DFT results

Ca5Ti2N6 (space group C2/c) / r²SCAN / average volume per atom 16.0 A^3/atom
Ca32MnTi7N32 (space group P1) / r²SCANh / average volume per atom 15.5 A^3/atom
gallium nitride (GaN), uniaxially strained by +1.2% along [112̄0] / r²SCAN / average volume per atom 11.5 A^3/atom; vs experiment: unstrained GaN (P63mc): volume 11.52 Å³/atom (diffraction)
CdZn₂SeTe₂ (space group Imm2, orthorhombic) / PET-OMAD-S+D3(BJ) (machine-learned potential) / average volume per atom 26.9 A^3/atom
sodium silver thallium fluoride (Na₂AgTlF₆) (space group R3, rhombohedral) / PBEsol / average volume per atom 15.1 A^3/atom
Nb-In compound Nb₅In₃ (space group Cmmm, orthorhombic) / PBEsol / average volume per atom 18.6 A^3/atom
beta-cobalt, uniaxially strained by -2% along [001] / PET-OMat-S (machine-learned potential) / average volume per atom 10.8 A^3/atom; vs experiment: unstrained Co (Fm-3m): volume 11.13 Å³/atom (diffraction)
BaCaBiAmO₆ (space group P1̄, triclinic) / r²SCAN / average volume per atom 15.8 A^3/atom
calcium titanium vanadium oxide (Ca₂TiVO₆) (space group P2₁/c, monoclinic) / r²SCAN+U / average volume per atom 11.0 A^3/atom
rhodium palladium platinum oxide (Rh₂PdPtO₄) (space group P2/m, monoclinic) / PBEsol / average volume per atom 11.7 A^3/atom
Zr-Ag-In compound ZrAg₂In₄ (space group P4/mmm, tetragonal) / LDA / average volume per atom 20.8 A^3/atom
10H-zinc sulfide, +0.75% equibiaxial strain in (112̄0) / LDA / average volume per atom 18.9 A^3/atom; vs experiment: unstrained ZnS (10-layer polytype, P63mc): volume 19.76 Å³/atom (diffraction)
scandium iridium germanide (Sc₆IrGe₂) (space group P6̄2m, hexagonal) / r²SCAN / average volume per atom 20.5 A^3/atom
C14H15NO4 (space group C2/c) / r²SCAN+rVV10 / average volume per atom 8.9 A^3/atom
Ag-Cu-In compound Ag₄CuIn₃ (space group P3m1, trigonal) / r²SCAN / average volume per atom 19.0 A^3/atom
full-Heusler Pd₂MnSn / r²SCAN / average volume per atom 16.3 A^3/atom; vs experiment: volume 16.25 Å³/atom (diffraction)